DFT results

## SrCaSc4O8 (F-43m, #216), biaxial ε_∥ = +2.25%, (110) plane
revTPSS results
calculated energy band gap: 3.74 eV

## Sr3HfRuO7 (I4mm, #107)
HSE06 results
calculated energy band gap: 0.00 eV

## CdInBiTe (R3m, #160)
HSE06 results
calculated energy band gap: 0.00 eV

## NaPbAlF6 (P-31c, #163)
r2SCAN results
calculated energy band gap: 5.72 eV

## 1T-TiS2 (P-3m1, #164)
r2SCAN+rVV10 results
calculated energy band gap: 0.13 eV
experiment: band gap 0.17 eV (1T)

## CeHfV2O6 (P1)
HSE06 results
calculated energy band gap: 2.05 eV

## ZrTiO4 (P2_12_12, #18)
DD-RSH-CAM with spin-orbit coupling results
calculated energy band gap: 5.37 eV
experiment: ZrTiO4 (alloy, Pbcn): band gap 3.65 eV (diffuse reflectance at room temperature)

## Cd3Sc3Sb3SeS2 (Cm, #8)
HSE06 results
calculated energy band gap: 1.22 eV

## GeSiO4 (Cmmm), at 4 GPa
HSE06 results
calculated energy band gap: 5.47 eV

## Ta5Mn4Ni (P4/mmm, #123), under biaxial strain of +3% in the (001) plane, other dimensions fixed
HSE06 results
calculated energy band gap: 0.00 eV

## CaBiO2Br (P21/m)
r2SCAN results
calculated energy band gap: 3.92 eV

## LiCa3SbO6 (R-3c, #167)
GW (G₀W₀@r2SCAN) results
calculated energy band gap: 6.33 eV

## Ti2Ta2NbC5 (R3m, #160)
r2SCAN results
calculated energy band gap: 0.00 eV

## RbBa2BiO5 (Immm, #71)
r2SCAN results
calculated energy band gap: 1.97 eV

## LaAuS2 (C2/m)
HSE06 results
calculated energy band gap: 2.29 eV

## KNa2NpO4 (Fmmm, #69)
r2SCAN results
calculated energy band gap: 1.24 eV

## AlGaSb2O8 (P2, #3), under biaxial strain of +1% in the (001) plane, other dimensions fixed
HSE06 results
calculated energy band gap: 3.49 eV

## MgCo(OH)2Cl2 (P3m1, #156)
r2SCAN+U+rVV10 results
calculated energy band gap: 3.46 eV

## SbAs3Te6 (P2_1/m, #11), biaxial ε_∥ = +2.4%, (001) plane
vdW-DF-C09 results
calculated energy band gap: 0.27 eV

## Li4TmY3Se8 (R-3m, #166)
HSE06 results
remark: 4f levels left out
calculated energy band gap: 2.40 eV

## In6WO12 (R-3, #148)
r2SCAN results
calculated energy band gap: 2.71 eV

## LuTaSe4 (P2/c, #13), 2 GPa
HSE12s results
calculated energy band gap: 1.07 eV

## CuAg3Br4 (P-43m)
MS0 results
calculated energy band gap: 0.85 eV

## LaCoNi (Imma, #74)
r2SCAN results
calculated energy band gap: 0.00 eV

## Ti2HfMoC4 (C2/m, #12), biaxial ε_∥ = -0.75%, (001) plane
HSE06 results
calculated energy band gap: 0.00 eV

## Al3BP4 (P-4m2, #115)
LDA results
calculated energy band gap: 0.75 eV

## YAlCO (R-3m, #166), -2.4% [11-20] uniaxial strain
M11 results
calculated energy band gap: 6.10 eV

## W3Se2Te4 (P-6m2), -2.4% uniaxial strain along [0001], other dimensions held
HSE06 results
calculated energy band gap: 0.61 eV

## Ga3Al2P4Sb (Imm2, #44)
PBEsol results
calculated energy band gap: 0.65 eV

## zinc-blende AlP (F-43m, #216), [110], [001] shear strain component = +3%
r2SCAN+D3(BJ)-ATM results
calculated energy band gap: 1.75 eV
experiment: unstrained AlP (F-43m): band gap 2.45 eV (300 K)

## Cu2InGaO4 (P-6m2)
MS0 results
calculated energy band gap: 0.62 eV

## CsSrH3 (Pm-3m, #221)
HSE06 results
calculated energy band gap: 3.85 eV